r2SCAN with HSE06 band edges gives a H interstitial defect in orthorhombic GeO8Ti3 in C222, No. 21 (in the growth that favours it most) (remark: further charges may be stable) a formation energy with Fermi level in mid gap of -0.40 eV.
PET-OMat-S (machine-learned potential) gives MgNiO2 in Pmmm (-3% uniaxial strain along [001]) a volume of 9.4 Å³ per atom.
HSE06 + spin-orbit coupling gives mobile holes (h⁺) in orthorhombic InS3Sc in Cmc21, No. 36 a Seebeck coefficient at 900 K (doping 1e+18 per cm³) of 621 μV/K, a Seebeck coefficient at 900 K (doping 1e+19 per cm³) of 424 μV/K, a Seebeck coefficient at 900 K (doping 1e+20 per cm³) of 233 μV/K and a Seebeck coefficient at 900 K (doping 1e+21 per cm³) of 98 μV/K.
r2SCAN shifted to the HSE06 gap + spin-orbit coupling gives tetragonal BiCa3P in P4/mbm, No. 127 a computed onset above band gap of 0.36 eV, an onset of direct absorption at 10 per μm of 1.66 eV, a direct absorption at 589 nm of 23 per μm and an efficiency of an ideal solar cell 0.5 μm thick by direct absorption of 14.6 %.
r2SCAN meta-GGA predicts that trigonal C5GaTi4 in P3m1, No. 156 (remark: the magnetic order is undecided) has a net magnetic moment of 0.05 μB per atom.
r2SCAN+rVV10 and r2SCAN predicts that monoclinic CH2HgN5 in P21/c, No. 14 has a strongest infrared line of 3312 cm-1, a strongest infrared line's intensity of 1096 km/mol, a total infrared intensity of 3998 km/mol and a highest polar longitudinal frequency of 3513 cm-1.
MACE-MPA-0 (machine-learned potential) predicts that trigonal Al2O8PbSi2 in P-3, No. 147 has a lowest optical phonon at the zone centre (negative if imaginary) of 56.92 cm⁻¹.
r2SCAN+rVV10 shifted to the HSE06 gap gives trigonal ClI7Nb3 in P3m1, No. 156 a computed onset above band gap of 0.12 eV, an onset of direct absorption at 10 per μm of 1.42 eV, a direct absorption at 589 nm of 3.1 per μm and an efficiency of an ideal solar cell 0.5 μm thick by direct absorption of 27.9 %.
r2SCAN meta-GGA gives MoPd2Zn in P4/mmm a states at the Fermi level per eV per atom of its element (Mo 4d) of 0.69, a states at the Fermi level per eV per atom of its element (Pd 4d) of 0.28 and a states at the Fermi level per eV per atom of its element (Zn 3d) of 0.007.
optB86b-vdW predicts that cubic PtSi2 in Fm-3m, No. 225 has a density of states within about 0.2 eV of the Fermi level of 0.307 states/eV per atom.
DFT (PBEsol) predicts that rhombohedral Al3CuGaInS8 in R3m, No. 160 has a volume of 18.3 Å³ per atom.
r2SCAN + spin-orbit coupling gives orthorhombic tantalum nickel selenide (remark: The undoped crystal's own electrons and holes change the coefficient by 10 μV/K or more up to 10²⁰ per cm³ at 300 K, up to 10²¹ at 600 K and up to 10²¹ at 900 K, and the second set's often at heavier doping and lower temperature too. Those values, of which some even have their sign reversed, hang on the overlap, and on giving electrons and holes the same relaxation time. r2SCAN can close a real gap) a undoped Seebeck coefficient (a, 600 K) of -24 μV/K, a undoped Seebeck coefficient (a, 900 K) of -38 μV/K, a undoped Seebeck coefficient (b, 300 K) of -38 μV/K, a undoped Seebeck coefficient (b, 600 K) of -51 μV/K and a undoped Seebeck coefficient (b, 900 K) of -27 μV/K.
DFT (PBEsol) predicts that P incorporated on the S sublattice (8-fold site) in hexagonal HgRb6S4 in P63mc, No. 186 (1 in 16) has a net spin moment of the cell of 1 μB and a largest spin moment on one atom of 0.448 μB.
r2SCAN+rVV10 gives the (112) surface of AgIn2SbTe2 in I-4m2 (ending in InTe over AgSb, from the bulk band edges) a surface ionization energy of 4.88 eV.
r2SCAN meta-GGA predicts that BiSnF7 in P21/c has a mean Bader charge (Bi) of 2.37 e, a mean Bader charge (Sn) of 2.87 e and a mean Bader charge (F) of -0.75 e.
HSE06 hybrid DFT predicts that hexagonal ScSe2Tl in P63/mmc, No. 194 has a computed least direct gap of 2.06 eV, a computed band gap with spin-orbit coupling of 0.86 eV and a computed least direct gap with spin-orbit coupling of 1.99 eV.
As measured, Mg2Sn (Fm-3m) has a = 6.759 Å (diffraction). r2SCAN0 predicts that cubic magnesium stannide has a lattice constant a of 6.735 Å.
r2SCAN meta-GGA gives tetragonal Ir3Zn in I4/mmm, No. 139 a states at the Fermi level per eV per atom of its element (Ir 5d) of 0.58 and a states at the Fermi level per eV per atom of its element (Zn 3d) of 0.020.
r2SCAN meta-GGA predicts that tetragonal BIr2NiY in P4/mmm, No. 123 has a mean Bader charge (Y) of 1.78 e, a mean Bader charge (Ni) of -0.01 e, a mean Bader charge (Ir) of -0.83 e and a mean Bader charge (B) of -0.12 e.
r2SCAN+rVV10 gives triclinic AsS3Sr in P1, No. 1 an elastic constant (C45) of 1.2 GPa, an elastic constant (C46) of -2.2 GPa and an elastic constant (C56) of -0.1 GPa.
PET-OMat-S (machine-learned potential) gives rhombohedral Ba2NiRh (11-20) in R3m, No. 160 (6.4 Å film) a surface energy of 0.49 J/m².
r2SCAN+rVV10 shifted to the HSE06 gap predicts that triclinic C11H11AgN2O3S in P-1, No. 2 has a computed onset above band gap of 0.05 eV, an onset of direct absorption at 10 per μm of 4.76 eV, a direct absorption at 589 nm of 0.00 per μm and an efficiency of an ideal solar cell 0.5 μm thick by direct absorption of 5.6 %.
r2SCAN+rVV10 gives fcc Al(110) grown on rhombohedral InSe(0001) (remark: this method failed a lab check: work of separation) a work of separation of 0.325 J/m².
r2SCAN meta-GGA predicts that CoGa3 in P42/mnm has a London penetration depth without defects in r2SCAN, with any correction for spin-orbit coupling of 94 nm, a coherence length without defects in r2SCAN, with any correction for spin-orbit coupling of 1362 nm, a product of λ and the phonons' mean square energy in r2SCAN, with any correction for spin-orbit coupling of 91 meV² and a logarithmic mean energy of the phonons that couple in r2SCAN, with any correction for spin-orbit coupling of 10.6 meV.
AM05 gives rhombohedral MgSSeZn in R3m, No. 160 (-1% biaxial strain in the (10-10) plane) a computed band gap of 2.10 eV.
r2SCAN + spin-orbit coupling gives electrons in ZnBe2Te3 in Cc a highest power factor over relaxation time (300 K) of 14 ×10¹⁰ W/(m K² s), a highest power factor over relaxation time (600 K) of 37 ×10¹⁰ W/(m K² s) and a highest power factor over relaxation time (900 K) of 72 ×10¹⁰ W/(m K² s).
r2SCAN meta-GGA predicts that trigonal Co2NiSn2 in P3m1, No. 156 has a density of states within about 0.2 eV of the Fermi level of 0.913 states/eV per atom, a Drude plasma energy (mean over directions) of 3.622 eV, a Drude plasma energy (in the basal plane) of 4.010 eV, a Drude plasma energy (along c) of 2.683 eV, a resistivity times mean free path, ρλ (mean over directions) of 12.28 10⁻¹⁶ Ω m² and a resistivity times mean free path, ρλ (in the basal plane) of 10.03 10⁻¹⁶ Ω m².
r2SCAN meta-GGA predicts that tetragonal AsBaFRu in P4/nmm, No. 129 has a nearest neighbours (Ru–As) of 2.44 Å and a nearest neighbours (Ba–F) of 2.62 Å.
r2SCAN with HSE06 band edges gives Al incorporated on the Si sublattice in monoclinic N2SiSr in P21/c, No. 14 (in the growth that favours it most) (remark: further charges may be stable) a formation energy with Fermi level at valence band top (charge +1) of 2.43 eV, a formation energy with Fermi level at valence band top (charge 0) of 1.51 eV and a formation energy with Fermi level at valence band top (charge -1) of 2.10 eV.
r2SCAN meta-GGA predicts that WFeSi in F-43m has a density of 10.62 g/cm³ and a cohesive energy of 5.93 eV/atom.
PET-OMat-S (machine-learned potential) gives tetragonal Fe4O5 in I4/m, No. 87 (remark: without LO-TO splitting) a highest zone-center phonon frequency of 529 cm⁻¹.
LAK gives inverse Heusler CoFe2Ga a spin moment of Fe of 3.00 μB and a spin moment of Co of 1.86 μB.